DFT results

Nd-Cu-Al compound NdCuAl3 [I4mm]; DFT (r2SCAN); electron phonon coupling lambda 0.21; three lowest branches share of lambda 34 %; superconducting temperature without 4f moments 0.00 K; superconducting temperature anisotropic without 4f moments 0.00 K; Sommerfeld coefficient with phonon enhancement 3.4 mJ/(K² mol of formula units); states of both spins at Fermi level 0.24 per eV per atom
niobium cobalt silicide (Nb4CoSi) [P4/mcc]; DFT (r2SCAN); electron phonon coupling lambda 0.73; three lowest branches share of lambda 14 %; superconducting temperature 6.2 K; superconducting temperature anisotropic 6.7 K; superconducting temperature by McMillan's formula 6.6 K; superconducting temperature by Allen and Dynes formula 6.8 K; vs experiment: superconducting temperature = 6 K
Hf-Ni compound Hf2Ni [I4/mcm]; DFT (r2SCAN); electron phonon coupling lambda 0.35; three lowest branches share of lambda 44 %; superconducting temperature 0.00 K; superconducting temperature anisotropic 0.00 K; Sommerfeld coefficient with phonon enhancement 4.6 mJ/(K² mol of formula units); states of both spins at Fermi level 0.48 per eV per atom; vs experiment: superconducting temperature = 0.87 K (C16)
CrB-type ScSi; DFT (r2SCAN); electron phonon coupling lambda 0.24; three lowest branches share of lambda 33 %; superconducting temperature 0.00 K; superconducting temperature anisotropic 0.00 K; Sommerfeld coefficient with phonon enhancement 2.9 mJ/(K² mol of formula units); states of both spins at Fermi level 0.49 per eV per atom
Ta2V3Si [P63/mmc]; PBEsol+SOC; electron phonon coupling lambda 0.77; three lowest branches share of lambda 16 %; superconducting temperature 7.5 K; superconducting temperature anisotropic 7.6 K; superconducting temperature by McMillan's formula 8.0 K; superconducting temperature by Allen and Dynes formula 8.4 K
Pd-Ag compound PdAg7 [Fm-3m]; DFT (r2SCAN); electron phonon coupling lambda 0.09; three lowest branches share of lambda 18 %; superconducting temperature 0.00 K; superconducting temperature anisotropic 0.00 K; Sommerfeld coefficient with phonon enhancement 4.0 mJ/(K² mol of formula units); states of both spins at Fermi level 0.20 per eV per atom
CaIrSi3 [I4mm]; DFT (r2SCAN); electron phonon coupling lambda 0.62; three lowest branches share of lambda 33 %; superconducting temperature 3.6 K; superconducting temperature anisotropic 3.9 K; superconducting temperature by McMillan's formula 4.1 K; superconducting temperature by Allen and Dynes formula 4.2 K; vs experiment: electron–phonon coupling constant = 0.56 (noncentrosymmetric tetragonal, CeIrSi3 structure type, single crystal, by McMillan's formula, specific heat with McMillan inversion), superconducting temperature = 3.6 K (from the specific heat's onset, on a multiphase polycrystal)
Sr-Mg-In compound SrMgIn3 [I-4m2]; DFT (r2SCAN); electron phonon coupling lambda 0.30; three lowest branches share of lambda 47 %; superconducting temperature 0.00 K; superconducting temperature anisotropic 0.00 K; Sommerfeld coefficient with phonon enhancement 3.5 mJ/(K² mol of formula units); states of both spins at Fermi level 0.23 per eV per atom
Ni-Ru-Al compound NiRu3Al4 [Pmmm]; DFT (r2SCAN); electron phonon coupling lambda 0.24; three lowest branches share of lambda 24 %; superconducting temperature 0.00 K; superconducting temperature anisotropic 0.00 K; Sommerfeld coefficient with phonon enhancement 12 mJ/(K² mol of formula units); states of both spins at Fermi level 0.51 per eV per atom
Ba2Ru2As2N [C2/m]; DFT (r2SCAN); electron phonon coupling lambda 0.47; three lowest branches share of lambda 14 %; superconducting temperature 1.0 K; superconducting temperature anisotropic 1.1 K; superconducting temperature by McMillan's formula 1.2 K; superconducting temperature by Allen and Dynes formula 1.3 K
Pd3Tl2S2 [R-3m]; DFT (r2SCAN); electron phonon coupling lambda 0.44; three lowest branches share of lambda 31 %; superconducting temperature 0.27 K; superconducting temperature anisotropic 0.34 K; superconducting temperature by McMillan's formula 0.34 K; superconducting temperature by Allen and Dynes formula 0.34 K
Ca2NiPt2 [Immm]; DFT (r2SCAN); electron phonon coupling lambda 0.17; three lowest branches share of lambda 39 %; superconducting temperature 0.00 K; superconducting temperature anisotropic 0.00 K; Sommerfeld coefficient with phonon enhancement 5.6 mJ/(K² mol of formula units); states of both spins at Fermi level 0.41 per eV per atom
Sc2AlSi2 [P4/mbm]; DFT (r2SCAN); electron phonon coupling lambda 0.27; three lowest branches share of lambda 14 %; superconducting temperature 0.00 K; superconducting temperature anisotropic 0.00 K; Sommerfeld coefficient with phonon enhancement 4.6 mJ/(K² mol of formula units); states of both spins at Fermi level 0.31 per eV per atom